Simulation summary

We ran HSE06 on RbNaZnO2 (I4mm) and found that its calculated smallest direct gap is 3.099 eV. When MgZnPbSnS4 (P2/m) (+1.2% uniaxial strain along [010]) is calculated with HSE06, the calculated smallest direct gap is 0.706 eV. We ran PBEsol on Cd5STe4 (R3m) and found that its calculated smallest direct gap is 0.263 eV. We ran HSE06 on rhombohedral ZrSc₂CaO₆ (R3̄) and found that its calculated smallest direct gap is 6.196 eV, its shear modulus (Hill average) is 63.36 GPa, its Young's modulus (Hill average) is 159.1 GPa, its elastic constant C11 is 303.3 GPa, its elastic constant C12 is 97.97 GPa and its elastic constant C13 is 38.29 GPa. We ran HISS on Cs4AuCuAs2 (C2/m) (-0.75% uniaxial strain along [100]) and found that its calculated smallest direct gap is 1.876 eV. When rhombohedral zirconium diselenide (R3̄m) (-1.5% biaxial strain in the (0001) plane) is calculated with r2SCAN+D3(BJ), the calculated smallest direct gap is 1.338 eV. As measured, unstrained ZrSe2 (P-3m1) has a smallest direct gap of 1.61 eV. We ran GW (G₀W₀@r2SCAN) on tetragonal silver gallium selenide (P4̄m2) (+2.4% uniaxial strain along [110], other dimensions held) and found that its calculated smallest direct gap is 0.725 eV. In experiments on unstrained AgGaSe2 (chalcopyrite, I-42d), the band gap is 1.8 eV (298 K, direct). When CO2 (Pbcn) is calculated with evGW0@r2SCAN, the calculated smallest direct gap is 11.14 eV. When cinnabar-type mercury selenide (P3₂21) (+3% biaxial strain in the (11-20) plane) is calculated with LDA, the calculated smallest direct gap is 0.443 eV. Experimentally, unstrained HgSe (F-43m) has a band gap of 0.0 eV (zero-gap material). When anatase titanium dioxide (I4₁/amd) is calculated with SCAN, the calculated smallest direct gap is 2.939 eV. Measurements on it find a smallest direct gap of 3.5 eV (anatase). When C4Cl6 (C2/m) is calculated with HSE06+D3(BJ), the calculated smallest direct gap is 5.791 eV and the hole mass (harmonic mean over directions) is 2.190 m_e. When trigonal InCu₂LaO₄ (P3̄m1) (+3% biaxial strain in the (0001) plane, other dimensions held) is calculated with HSE06, the calculated smallest direct gap is 1.932 eV, the energy relative to the unstrained cell is 19.60 meV/atom and the mean in-plane stress, positive in tension is 6.135 GPa. When rhombohedral Al₆Si₅ (R3̄c) (on the lattice of Al6Ge5) is calculated with PBEsol (remark: doubtful: two programs disagree under PBEsol), the calculated smallest direct gap is 0.727 eV. We ran HSEsol on zircon (ZrSiO₄) (+2% biaxial strain in the (110) plane) and found that its calculated smallest direct gap is 6.625 eV. When monoclinic Sr₄Ba₂N₃H₃ (C2/m) (+1.5% biaxial strain in the (010) plane, other dimensions held) is calculated with HSE03, the calculated smallest direct gap is 2.413 eV, the energy relative to the unstrained cell is 2.455 meV/atom and the mean in-plane stress, positive in tension is 1.228 GPa. We ran HSE06@PBE on monoclinic Al₄Ga₂P₅As (Cm) (+1% biaxial strain in the (001) plane) and found that its calculated smallest direct gap is 2.383 eV. When orthorhombic Al₅InP₆ (C222) is calculated with DD-RSH-CAM, the calculated smallest direct gap is 2.453 eV. When orthorhombic hafnium triselenide (Cmcm) is calculated with HSE06+D3(BJ), the calculated smallest direct gap is 1.228 eV. We ran LC-ωPBE on In2Ga5P3As4 (R3m) and found that its calculated smallest direct gap is 5.906 eV. We ran WC on orthorhombic tridymite (silica) (C222₁) (-2% biaxial strain in the (100) plane) and found that its calculated smallest direct gap is 6.108 eV. As measured, unstrained SiO2 (P42/mnm) has an optical gap of 8.75 eV (single crystal, 290 K, optical absorption threshold). We ran HSE06 on zircon-type ytterbium arsenate (remark: 4f levels left out) and found that its calculated smallest direct gap is 5.982 eV. We ran r2SCAN+D3(BJ) on monoclinic MgNaRbO₂ (C2/c) (at 5 GPa) and found that its calculated smallest direct gap is 3.872 eV. We ran GW (G₀W₀@r2SCAN) on rhombohedral PbZrSr₂O₆ (R3) and found that its calculated smallest direct gap is 3.897 eV. We ran HSE06 on rhombohedral ordered Sc₀.₂₅In₀.₂₅Al₀.₅N (R3̄m) (at 2.5 GPa) and found that its calculated smallest direct gap is 3.621 eV. When monoclinic Sn₆S₅Se (C2/m) (on the lattice of Pb6S5Se) is calculated with mTASK, the calculated smallest direct gap is 0.492 eV. When SrB2PtO6 (R-3) is calculated with HSE06, the calculated smallest direct gap is 4.228 eV. We ran r2SCAN+SOC on monoclinic Pt₂SnTiS₈ (C2/m) and found that its calculated smallest direct gap is 0.952 eV. We ran HSE06 on monoclinic ordered AlSi₀.₂₅Ge₀.₇₅P (Cm) (+2% biaxial strain in the (001) plane) and found that its calculated smallest direct gap is 1.109 eV. We ran M11 on rhombohedral silver bismuth selenide (at 1.5 GPa) and found that its calculated smallest direct gap is 5.462 eV and its median energy of the optical transitions is 7.082 eV. When orthorhombic ThTeF₂ (Pmmn) is calculated with OFR2, the calculated smallest direct gap is 1.488 eV. When rhombohedral Te₂Se (R3m) (-1.2% biaxial strain in the (0001) plane) is calculated with M05-2X, the calculated smallest direct gap is 2.838 eV. When orthorhombic Zr₂CaSO₈ (Cmmm) is calculated with HSE06, the calculated smallest direct gap is 3.798 eV.